Computed values

Al2SiO5 in Pnnm by r2SCAN, at 300 K with vibrations -> V(300 K) from r2SCAN with phonon contributions 10.81 Å³/atom; vs measured: volume = 10.70 Å³/atom (298 K, diffraction)
GeSi3O8 in Immm by r2SCAN, at 300 K with vibrations -> V(300 K) from r2SCAN with phonon contributions 8.25 Å³/atom